Simulation summary

Crystal  Space group  Theory  Volume [Å³/atom]  measured
dehydroxylated pyrophyllite (Al2Si4O11)  P-1  r²SCAN+rVV10  12.8  volume 13.06 Å³/atom (diffraction)
Hg6Th  P4/mmm  r2SCAN  25.7  -
Sr2SnSiGe  Pm  optB88-vdW  28.7  -
Ni3Sb  P63/mmc  r2SCAN  12.6  Ni3Sb (Pmmn): volume 13.02 Å³/atom (diffraction)